DFT results

WC gives C15 Rh₂Y a density of states within about 0.2 eV of the Fermi level of 0.554 states/eV per atom. r²SCAN+U predicts that Mg4Co2PtO8 (I4/mmm) has a density of 5.84 g/cm³. PW91 predicts that A15 V3Si (Pm-3n) (on the lattice of V3Co) has a density of states within about 0.2 eV of the Fermi level of 1.507 states/eV per atom. r²SCAN+rVV10 gives NiSrN (P4/mmm, tetragonal) a density of 5.26 g/cm³ and a cohesive energy of 4.55 eV/atom. PET-OMAD-S+D3(BJ) (machine-learned potential) gives ordered Ga₀.₅Al₀.₅Sb (P-4m2, tetragonal) (at p = 6 GPa) a lowest optical phonon at the zone centre (negative if imaginary) of 28.55 cm⁻¹, a mean lattice thermal conductivity at 300 K of 12.48 W/(m K), a lattice thermal conductivity across the c axis at 300 K of 12.47 W/(m K), a lattice thermal conductivity along the c axis at 300 K of 12.51 W/(m K) and a mean lattice thermal conductivity at 300 K with a single isotope of each element of 12.62 W/(m K). a learned potential, which relaxed it where DFT didn't gives HfMnAs (P4/nmm) a volume, as a learned potential alone relaxes it of 15.73 Å³ per atom, a formation energy, as a learned potential alone relaxes it of -0.782 eV per atom and an energy above rivals, as a learned potential alone relaxes it of 17 meV per atom. r2SCAN meta-GGA predicts that AcBiSb2O8 (P2) has a density of 7.79 g/cm³ and a cohesive energy of 4.78 eV/atom. r²SCAN+rVV10 gives CsTiOF3 (P31m) a magnetic moment of 0.00 μB per atom. DFT (PBEsol) predicts that ScZr₃N₄ (Pm-3m, cubic) (remark: doubtful) has a density of states within about 0.4 eV of the Fermi level of 0.276 states/eV per atom. r2SCAN meta-GGA predicts that IrFe (P-6m2, hexagonal) has a density of 15.56 g/cm³, an energy above competing phases of 108 meV/atom, a cohesive energy of 5.99 eV/atom and a states at Fermi level of 0.68 per eV per atom. r²SCAN, for the best-conducting or the mean polarisation gives HfZrNi (Fmmm) (remark: above a zero of ε1 at 0.18 eV that is too damped to count) an energy of the lowest plasmon for the best-conducting or the mean polarisation of 17.72 eV. PW91 predicts that Cd substituting for In (site 4 of 4) in In4P3As (R3m) (1 in 16) (remark: doubtful: it includes the strain energy of another functional's geometry) has a substitution energy of 0.87 eV. DFT (PBE) predicts that orthorhombic MnLaO₃ has a largest atomic moment of 3.28 μB, a magnetisation of 0.76 T, a size of the spin polarisation at Fermi level of 96 % and a lead of parallel spins over the best other order of 7 meV per magnetic atom. Measurements on MnLaO3 (Pnma) find an ordered moment of 3.87 μB (orthorhombic perovskite, powder, for Mn, earlier experiment). r²SCAN+rVV10 gives WCsCl₅ (C2/m, monoclinic) a magnetic moment of 0.00 μB per atom. r2SCAN meta-GGA predicts that NbTi₃C₂ (R-3m, rhombohedral) has a density of 5.35 g/cm³, a cohesive energy of 6.63 eV/atom and a states at Fermi level of 0.62 per eV per atom. r2SCAN meta-GGA gives PtLaO₃ (P2₁/c, monoclinic) a magnetic moment of 0.00 μB per atom. r2SCAN meta-GGA predicts that Al₉Ni₂Ta₂Hf₆ (P-6m2, hexagonal) has a density of 9.42 g/cm³, a cohesive energy of 5.51 eV/atom and a states at Fermi level of 0.61 per eV per atom. r2SCAN meta-GGA predicts that CoGa4 (Im-3m) has a density of states within about 0.4 eV of the Fermi level of 0.718 states/eV per atom. r2SCAN meta-GGA predicts that LuAg (Pm-3m) has a magnetic moment of 0.00 μB per atom. r2SCAN meta-GGA gives MgGeP₂ (R-3m, rhombohedral) a formation energy of -0.10 eV per atom. PET-OMAD-S (machine-learned potential) predicts that InZr₃N₄ (Pm-3m, cubic) has a transverse speed of sound in a polycrystal of 3.889 km/s and an elastic Debye temperature of 562.1 K. r²SCAN+rVV10 gives Mo₂BaO₇ (I4/mmm, tetragonal) a volume of 12.7 Å³ per atom. r²SCAN+rVV10 predicts that AsI₃ (Pnma, orthorhombic) has a lattice energy of 88.7 kJ/mol. r2SCAN meta-GGA predicts that Li2HfF6 (P-31m) has a density of 5.20 g/cm³, an energy above competing phases of -15 meV/atom and a cohesive energy of 5.36 eV/atom. r2SCAN meta-GGA predicts that zinc blende MnS has a volume of 21.3 Å³ per atom. As measured, it has a volume of 21.95 Å³/atom (diffraction). r²SCAN, static, by perturbation theory gives GaAsP2O8 (P1) a powder-averaged static d of 1.26 pm/V and a largest static d for like polarisations of 2.42 pm/V. PET-OMat-S (machine-learned potential) gives Mo (Im-3m) (+1.6% biaxial strain in the (001) plane) an energy relative to the unstrained cell of 11.68 meV/atom and a mean in-plane stress, positive in tension of 7.227 GPa. r2SCAN meta-GGA gives SrIrZn2 (Cmcm) (no spin) a density of 7.98 g/cm³, a cohesive energy of 3.32 eV/atom and a states at Fermi level of 0.55 per eV per atom. DFT (PBEsol) predicts that rock-salt PbSe (Fm-3m) (+4.5% uniaxial strain along [001], other dimensions held) has a mean distance to the nearest neighbour of 3.048 Å, a shortest distance from Pb to its first shell of neighbours of 3.048 Å and a longest distance from Pb to its first shell of neighbours of 3.186 Å. DFT (PBE) gives FeLi₄F₇ (F-43m, cubic) (remark: doubtful) a hole mass (harmonic mean over directions) of 5.545 m_e. r2SCAN meta-GGA predicts that Mn2HfZrO6 (R3) has a density of 6.56 g/cm³, an energy above competing phases of 36 meV/atom and a cohesive energy of 6.54 eV/atom. r²SCAN+rVV10 predicts that Bi₃SI₃ (P2₁/m, monoclinic) has a calculated band gap of 1.05 eV.